According to r²SCAN, CuHPO4 (cupric hydrogen phosphate) (space group #148) has an average vibrational frequency of the copper atoms of 205 cm⁻¹, an average vibrational frequency of the hydrogen atoms of 1632 cm⁻¹, an average vibrational frequency of the phosphorus atoms of 633 cm⁻¹ and an average vibrational frequency of the oxygen atoms of 517 cm⁻¹.
At the r²SCAN level, the MgSc2O(10-17) surface (space group #166) shows a surface formation energy of 1.19 J/m2.
According to r2SCAN+rVV10, PtSeTe on PtSSe has an adhesion energy of 14.89 meV Å⁻², a vertical distance between the layers of 3.629 Å and a dipole-induced potential step at the interface of -0.138 eV.
At the Boltzmann equation in r2SCAN+rVV10 level, HfAs2S2 (space group #166) shows a fraction of the phonon thermal conductivity carried by interband tunneling at 300 K (r2SCAN BTE) of 0.00 % and a mean fractional phonon linewidth ⟨Γ/ω⟩ at T = 300 K from vdW-corrected r²SCAN of 1.8 %.
At the r²SCAN level, Ni6La12Ge (space group #204) shows a calculated density of 6.64 g/cm³.
At the vdW-DF3-opt2 level, Mg2STe (space group P3m1) (-3% uniaxial strain along [0001], other dimensions held) shows an E_strained − E_unstrained of 5.449 meV/atom and a σ (uniaxial, tension positive) of -2.079 GPa.
According to r²SCAN, Sn2CaO5 (space group #2) has a 44 component of the elastic stiffness tensor in Voigt notation of 53.5 GPa, a 55 component of the elastic stiffness tensor in Voigt notation of 63.0 GPa, a 66 component of the elastic stiffness tensor in Voigt notation of 67.3 GPa, a 14 component of the elastic stiffness tensor in Voigt notation of 11.9 GPa, a 15 component of the elastic stiffness tensor in Voigt notation of 8.4 GPa and a 16 component of the elastic stiffness tensor in Voigt notation of -4.7 GPa.
At the r²SCAN level, NiCr2V3 (space group #123) shows an imaginary dielectric function ε_2 (interband only) at 0.5 eV of 87, an imaginary dielectric function ε_2 (interband only) at 0.75 eV of 50, an imaginary dielectric function ε_2 (interband only) at 1 eV of 35, an imaginary dielectric function ε_2 (interband only) at 1.25 eV of 25, an imaginary dielectric function ε_2 (interband only) at 1.5 eV of 25 and an imaginary dielectric function ε_2 (interband only) at 2 eV of 26.
According to RPBE, wurtzite-derived Zn2PN3 has a lattice parameter a of 9.494 Å, a lattice constant b of 5.552 Å and a unit-cell edge length c of 5.022 Å. Experimentally, it has a = 9.378, b = 5.477, c = 4.924 Å (powder X-ray diffraction, on the paper's own axes).
At the LDA level, P on the Se site (PSe) (site 2 of 3) in SnPb3SSe3 (space group #25) (site fraction 1/12) (remark: doubtful: it includes the strain energy of another functional's geometry) shows a ΔE_sub of 1.14 eV.
At the HSE06 level, K3H2F (space group #71) shows an arithmetic mean of the Voigt and Reuss shear moduli of 13.08 GPa, a Young's modulus E in the Hill approximation of 31.81 GPa, a Poisson's ratio (Hill) of 0.216, a polycrystalline longitudinal elastic wave velocity v_l of 4.492 km s⁻¹, a v_t (polycrystal) of 2.703 km s⁻¹ and a θ_D from elastic constants of 320.6 K.
At the HSE06 level, Co on the Sr site (CoSr) in Sr2BaAs2 (space group #164) shows a transition level ε(+1/0) measured from the VBM of 0.22 eV, a transition level ε(+1/0) measured down from the CBM of 1.81 eV, a transition level ε(0/-1) measured from the VBM of 1.38 eV and a transition level ε(0/-1) measured down from the CBM of 0.64 eV.
According to HSE06, TiVO4 (space group P21/c) has a computed lowest direct bandgap of 2.30 eV.
At the r²SCAN level, Ba5Si4 (space group C2/m) shows a 11 component of the elastic stiffness tensor in Voigt notation of 38.9 GPa, a 12 component of the elastic stiffness tensor in Voigt notation of 27.5 GPa, a 13 component of the elastic stiffness tensor in Voigt notation of 18.6 GPa, a 22 component of the elastic stiffness tensor in Voigt notation of 63.6 GPa, a 23 component of the elastic stiffness tensor in Voigt notation of 18.2 GPa and a 33 component of the elastic stiffness tensor in Voigt notation of 57.6 GPa.
According to r²SCAN, Sc2PdSe (space group Cmcm) has a principal component of the electric field gradient at the selenium site of 2.38 ×10²¹ V/m² and a Se quadrupolar asymmetry parameter η_Q of 0.40.
At the r2SCAN+U level, FeAl2O4 (ferrous aluminate) (space group #1) shows an E_form of -2.85 eV/atom. When FeAl2O4 (Fd-3m) is measured, the formation enthalpy is -1985 kJ/mol.